NbV2Se4Te2 (P3m1), spins ferromagnetic / rev-vdW-DF2 / mean density of states in a window of roughly ±0.2 eV centred on E_F 0.771 states/eV per atom / spin polarisation near the Fermi level -22.33 % / largest local spin magnetic moment μ_spin 0.899 μB
Cd1 Na2 S2 (Ibam, #72) / DD-RSH-CAM with spin-orbit coupling / theoretical electronic band gap 3.66 eV
Cd1 Pb4 S3 Se2 (I4/mmm, #139), -2.4% uniaxial strain along [001] / HSE06 / cell volume per atom 26.4 Å³ per atom
Ge1 K2 O9 Si2 Ti1 (P21/m, #11) / r2SCAN+U / net magnetization 0.00 Bohr magnetons per atom
zinc-blende GeSi (F-43m) / HSE06+D3 (remark: without LO-TO splitting) / highest-frequency Γ mode without LO–TO splitting 436 cm^-1 [experimental value: Si0.5Ge0.5 (diamond-type random alloy, Fd-3m): highest zone-centre phonon 490 cm⁻¹ (film, 300 K, Raman scattering)]
Hf2PtSe3STe2 (Cm) / rVV10 / cell volume per atom 25.9 Å³ per atom
CuAu(101)–LaAlO3(11−20) interface / r2SCAN+rVV10 (remark: this method failed a lab check: a work of adhesion's change between two substrates) / work of separation (WoS) 0.89 J m⁻² / effective work of adhesion min(W_sep, 2γ_metal) 0.89 J m⁻² / Young contact angle θ_Y 112 degrees
Bi2 Ni2 Sr1 (I4/mmm, #139) / HSE06 / theoretical electronic band gap 0.00 eV
brannerite-type ZnV2O6 (C2/m) / r²SCAN / theoretical ∂E_g/∂(ln V) 3.29 eV / theoretical derivative of the smallest direct gap with respect to ln V 3.01 eV
F6 Ge2 Mn1 (C2/c, #15) / r2SCAN+U+rVV10 / formation energy -2.39 eV per atom
Cl6 Pa1 Sn1 (R-3, #148) / HSE06 / theoretical minimum direct energy gap 3.10 eV
Ag7 S6 Ta1 (Cm, #8) / r²SCAN / electron density-of-states effective mass 0.30 m_e / electron effective density of states (Nc) at 300 K 4.2e+18 per cm³ / gap to the next-higher conduction band 0.65 eV / m_h* 1.0 m_e / m_dh* 2.7 m_e / hole effective density of states (Nv) at 300 K 1.1e+20 per cm³